- C8H7O5 (P-1, Z = 2, 296 K, diffraction): unit cell volume (lab-measured) 388.8 Å³, or 9.72 Å³ per atom
- NaF (Fm-3m, 8 atoms per cell, 298 K): unit cell volume (lab-measured) 98.61 Å³, or 12.33 Å³ per atom